Computed values

| Compound | Symmetry | System | Method | Remark | Result | expt. |
|---|---|---|---|---|---|---|
| zinc-doped GaSb with a dopant concentration of 10^19 cm⁻³, grown at 450 °C and anion share 1 | - | - | VASP (PBEsol) | in holes, at the solubility limit | log10 of the doping limit per cm³ 20.67 | - |
| boron phosphide | F-43m | on the lattice of BAs | PBE | - | static dielectric constant 9 | unstrained BP (F-43m): static permittivity 11 |